Computed values

[r²SCAN with HSE06 band edges] CaAlO(BO3) (space group Ccc2, #37), F_{O} center, Wyckoff position 8d at (0.03, 0.23, 0.02), chemical potential limit that minimizes the defect formation energy (remark: further charges may be stable): formation energy with Fermi level in mid gap = 0.59 eV
[r²SCAN + SOC] Ru2PdPt3 intermetallic (space group P4/mmm, #123): orbital moments (spins along c, Pd) = 0.028 μB, orbital moments (spins along a, Pd) = 0.012 μB
[DFT (r2SCAN)] LaY2Pd2Al7 intermetallic (space group R-3m, #166): nearest neighbours (Pd–Al) = 2.60 Å, nearest neighbours (Al–Al) = 2.72 Å, nearest neighbours (La–Pd) = 3.21 Å, nearest neighbours (Y–Al) = 3.24 Å
[hybrid DFT (HSE06)] lead selenide PbSe (space group I4/mmm, #139): computed layer band gap = 1.86 eV
[r²SCAN+rVV10] Cs3NaZn2Cl8 (space group P-3m1): mean Bader basin volume (Cs) = 38.4 Å³, mean Bader basin volume (Na) = 8.8 Å³, mean Bader basin volume (Zn) = 12.4 Å³, mean Bader basin volume (Cl) = 34.6 Å³
[hybrid DFT (HSE06)] magnesium yttrium selenide MgY2Se3 (space group I4/mmm, #139), (001)-oriented surface, d_slab = 8.6 Å: work function = 2.10 eV
[HSE06+D3(BJ)] Zr3TeSe5 (space group P31m, #157): volume = 24.7 Å³/atom
[DFT (r2SCAN)] 2H-AgGaO2 (space group P6_3/mmc, #194): formation energy = -1.42 eV/atom
[r²SCAN+rVV10] BAsO4(100) deposited on cubic GaN(100): work of separation = 2.31 J/m², shortest distance across = 1.45 Å, interface dipole = -0.66 eV
[r²SCAN+rVV10] Ag(111) deposited on Na3As(10-10), lattice match 2 (remark: this method failed a lab check: work of separation): work of separation = 0.690 J/m²
[DFT (r2SCAN)] calcium ruthenium silicide CaRu2Si2 (space group Fddd, #70): electrons per atom (filled shells, Ru 4d) = 7.7, band centre from the Fermi level (filled shells, Ru 4d) = -2.41 eV, electrons per atom (filled shells, Si 3p) = 2.8, band centre from the Fermi level (filled shells, Si 3p) = -3.24 eV
[r²SCAN+rVV10] Cs2TeI6 (space group Fm-3m): computed band gap = 1.46 eV [expt.: optical gap 1.59 eV (approximate, UV-visible diffuse reflectance)]
[DFT (PBEsol)] CsKAl2Pb2 intermetallic (space group P4mm, #99): volume = 33.7 Å³/atom
[DFT (r2SCAN)] Ag4Zn3In intermetallic (space group Immm, #71): interband ε2 (3 eV) = 7.4, interband ε2 (5 eV) = 2.9
[DFT (r2SCAN)] Mg2AgAu2 intermetallic (space group P4/mbm, #127) (remark: metallic, and in good metals electrons carry most of the heat): bulk over shear modulus = 3.49, longitudinal sound speed = 3.39 km/s, transverse sound speed = 1.54 km/s, mean sound speed = 1.74 km/s, Debye temperature = 196 K, minimum lattice thermal conductivity = 0.52 W/(m K)
[DFT (r2SCAN)] HfTiC2 (space group R-3m): volume = 11.3 Å³/atom
[DFT (LDA)] BiSBr (space group P2_1/m, #11): lowest optical phonon at the zone centre (negative if imaginary) = 38.67 cm⁻¹
[DFT (r2SCAN)] BaPt3In2 intermetallic (space group P6/mmm, #191): width of hyperbolic range = 0.00 eV, mean interband ε2 from 800 to 2500 nm = 34
[DFT (r2SCAN)] beta-NaFeO2-type ZnGeN2, T = 300 K: frequency below which heat is carried (50%) = 73 cm-1, frequency below which heat is carried (90%) = 131 cm-1
[DFT (r2SCAN)] AcMnOsGe2 (space group I-4m2): site moments (Ac) = -0.08 μB, site moments (Mn) = 3.34 μB, site moments (Os) = -0.18 μB, site moments (Ge) = -0.06 μB
[BEEF-vdW] YTiSi (space group P4/nmm): formation energy = -0.66 eV/atom
[DFT (r2SCAN)] VNi6Pt intermetallic (space group P-6m2, #187): elastic constant (C11) = 343 GPa, elastic constant (C12) = 164 GPa, elastic constant (C13) = 136 GPa, elastic constant (C33) = 376 GPa, elastic constant (C44) = 65.2 GPa
[r²SCAN+rVV10 shifted to the HSE06 gap] rubidium silver plutonium bromide RbAgPu2Br8 (space group P2/m, #10): onset of direct absorption at 1 per μm = 3.38 eV, computed onset above band gap = 0.35 eV, onset of direct absorption at 10 per μm = 5.38 eV, direct absorption at 589 nm = 0.00 per μm, efficiency of an ideal solar cell 0.5 μm thick by direct absorption = 1.6 %
[DFT (PBEsol)] SiSn (space group Cm, #8), 1.5 GPa: lowest optical phonon at the zone centre (negative if imaginary) = 34.96 cm⁻¹
[mBJ] Sc6AsN5 (space group P31m, #157), -0.5% isotropic strain within the (0001) plane: computed band gap = 2.45 eV
[LAK] EuO (space group Fm-3m): elastic constant C33 = 214 GPa, elastic constant C44 = 54.4 GPa, elastic constant C66 = 54.4 GPa [expt.: C44 54.2 GPa (single crystal, 78 K, ultrasonic velocities)]
[r²SCAN with HSE06 band edges] hafnium zirconium oxide HfZrO4 (space group P-1, #2), V_{Hf} center, at the chemical potential limit most favorable to the defect (remark: further charges may be stable): formation energy with Fermi level at valence band top (charge 0) = 6.53 eV, formation energy with Fermi level at valence band top (charge -1) = 8.45 eV, formation energy with Fermi level at valence band top (charge -2) = 10.32 eV, formation energy with Fermi level at valence band top (charge -3) = 12.02 eV, formation energy with Fermi level at valence band top (charge -4) = 14.01 eV
[DFT (r2SCAN)] Y3Co4Ga2 (space group C2/m): electrons per atom (filled shells, Ga 4p) = 2.7, band centre from the Fermi level (filled shells, Ga 4p) = -2.82 eV
[r²SCAN+rVV10] C9H7NaO7(111) (space group P-1, #2), H termination above H (out of HO), NaC2, O (out of HO) and O: tensile surface stress averaged over directions = 0.2 N/m
[hybrid DFT (HSE06)] La2SiO4Se (space group Pbcm), O vacancy, site 8e at 0.23 0.58 0.03 (remark: further charges may be stable): transition level above valence band (+2/0) = 0.93 eV, transition level below conduction band (+2/0) = 2.82 eV, transition level above valence band (0/-2) = 3.33 eV, transition level below conduction band (0/-2) = 0.42 eV
[r²SCAN+rVV10] Ta2N(10-10) deposited on ScAlN2(010) [wurtzite (10-10)]: shortest distance across = 2.03 Å, interface dipole = 2.00 eV
[DFT (r2SCAN)] niobium cobalt germanide NbCoGe (space group Pnma, #62): mean on site force constant (Nb) = 194 N/m, mean on site force constant (Co) = 177 N/m, mean on site force constant (Ge) = 244 N/m